LiBO2 (lithium metaborate) [No. 36] | DFT-HSE06 | V/N: 6.9 Å³ per atom; vs experiment: LiBO2 (P21/c): volume = 9.26 Å³/atom (diffraction)